Computed values

Q: What does r2SCAN give for rubidium tetraperoxoniobate (I4̄2m)?
A: The shear modulus is 15.7 GPa, the Young's modulus is 40.8 GPa, the Poisson ratio is 0.30, the density is 3.95 g/cm³, the hydrostatic bulk modulus is 33.0 GPa and the universal anisotropy index is 0.84.

Q: What does r2SCAN give for Ti₃CO (C2/c)?
A: The elastic constant (C44) is 90.7 GPa, the elastic constant (C55) is 115 GPa, the elastic constant (C66) is 92.9 GPa, the elastic constant (C15) is 4.1 GPa, the elastic constant (C25) is -11.7 GPa and the elastic constant (C35) is -8.9 GPa.

Q: What does r2SCAN+rVV10 give for C₁₂H₁₀Cl₂N₂ (P1̄)?
A: The shear modulus is 4.7 GPa, the Young's modulus is 12.7 GPa, the Poisson ratio is 0.34, the density is 1.64 g/cm³, the hydrostatic bulk modulus is 12.4 GPa and the universal anisotropy index is 8.3.

Q: What does r2SCAN give for CaNi₃AlB (P6/mmm)?
A: The unscreened plasma energy of free electrons is 3.33 eV, the least unscreened plasma energy over polarisations is 2.84 eV, the lowest plasmon is 4.39 eV, the width of clear window above plasmon is 0.00 eV, the plasmonic quality −ε1/ε2 at 633 nm is 0.35 and the sunlight absorbed by an opaque piece is 43 %.

Q: What does r2SCAN with HSE06 band edges give for K incorporated on the Ba sublattice in barium tungsten oxide-II (4e site (0.5, 0.56, 0.85))?
A: The emission width at 300 K (electron capture at charge 0) is 0.77 eV.

Q: What does r2SCAN+U give for CrNbF₆ (I4/mmm)?
A: The mean Bader charge (Cr) is 1.67 e, the mean Bader charge (Nb) is 2.75 e and the mean Bader charge (F) is -0.74 e.

Task: estimate the HSE06 result for BiGaF₆ (R3̄) ((112̄0) biaxial strain, ε = -0.5%).
Answer: lowest optical phonon at the zone centre (negative if imaginary) 78.70 cm⁻¹

Task: estimate the r2SCAN+rVV10 result for Er7C2NI12 (P-1).
Answer: mean electron mass 1.70 electron masses

Q: What does LDA give for a (100)-oriented CoNi₂Cu surface (I4/mmm) (7.0 Å thick)?
A: The work function is 5.00 eV.

Task: estimate the LDA result for carbon disulphide (Pbcn) (at 1.5 GPa).
Answer: calculated smallest direct gap 2.222 eV

Q: What does r2SCAN give for Sr₃Rh₄Zn₂ (C2/m)?
A: The volume is 22.1 Å³ per atom.

Q: What does r2SCAN+rVV10 give for CsCu₂TaSe₄ (Ama2)?
A: The quadrupole coupling size (Ta) is 432 MHz and the highest NQR line (Ta) is 92.6 MHz.

Task: estimate the PBEsol result for MgZnO₂ (P4/mmm) ((3,3) superlattice).
Answer: bulk modulus 173 GPa

Task: estimate the HSE06 result for ScAl₄N₅ (I4̄m2).
Answer: calculated band gap 3.79 eV
Experimentally, Sc0.20Al0.80N (wurtzite, P63mc) has a band gap of 5.4 eV (film, optical absorption).

Task: estimate the r2SCAN result for Ti₂NbCo₃ (Amm2).
Answer: density of states within about 0.2 eV of the Fermi level 0.942 states/eV per atom, spin polarisation near the Fermi level -27.42 % and largest spin moment on one atom 1.616 μB

Q: What does r2SCAN give for the (0001) surface of Ti3Mn3SiAs2 (P-62m) (ending in Ti3Si over Mn3As2)?
A: The work function is 3.76 eV.

Task: estimate the r2SCAN+DMFT at 600 K with a fixed double counting result for Ti₃TaFe₂Ru₆Ge₄ (R3̄m) (double counting: fixed, bands: r2scan, kelvin: 600).
Answer: magnetic ions' share of the states at the poorer edge of the gap by DMFT, taken as 0 if there is no gap or a wide band sets it 0.00 %

Q: What does r2SCAN+rVV10 give for rhombohedral ScCl₃(0001) with a trigonal SnSe₂(0001) overlayer?
A: The work of separation is 0.228 J/m², the shortest distance across is 3.72 Å and the interface dipole is 0.0619 eV.

Task: estimate the r2SCAN+rVV10 result for KCeCuTe₃ (Cmcm).
Answer: electron mass (along a) 20 m_e

Q: What does r2SCAN give for Pd5Pt4Ga4 (I4/m)?
A: The colour CIELAB (L*) is 80, the colour CIELAB (a*) is 0.00, the colour CIELAB (b*) is 8 and the colour CIELAB (C*) is 8.

Q: What does r2SCAN+rVV10 give for CsCuBrCl (Cmcm)?
A: The field gradient Vzz (Cl) is 11.4 ×10²¹ V/m², the field gradient's asymmetry (Cl) is 0.14, the quadrupole coupling size (Cl) is 22.6 MHz and the highest NQR line (Cl) is 11.3 MHz.

Task: estimate the r2SCAN + spin-orbit coupling result for CsRbRe₂O₈ (R3̄m).
Answer: valence spin splitting 0.00 meV, valence spin splitting coefficient α 0.00 eV Å, conduction spin splitting 0.00 meV and conduction spin splitting coefficient α 0.00 eV Å

Q: What does r2SCAN give for aluminum orthophosphate (Cc)?
A: The calculated band gap is 6.01 eV.
Experiment gives AlPO4 (phase not stated) an optical gap of 8.1 eV.

Q: What does r2SCAN+U+rVV10 give for PbMnGe₂Cl₈ (P1̄)?
A: The energy above hull is 59 meV/atom, the density is 3.56 g/cm³ and the formation energy with spin-orbit coupling is -1.114 eV/atom.